## YbAu2 (I4/mmm, 6 atoms per cell, diffraction)
Measured results
cell volume V: 117.2 Å³

## Ca5(PO4)3F (fluorapatite, P63/m, Z = 2, powder)
Measured results
cell volume V: 522.9 Å³

## Fe3P4H12O20 (P21/c, 78 atoms per cell, diffraction)
Measured results
cell volume V: 749.5 Å³

## SbF3 (Ama2, 16 atoms per cell, diffraction)
Measured results
cell volume V: 268.1 Å³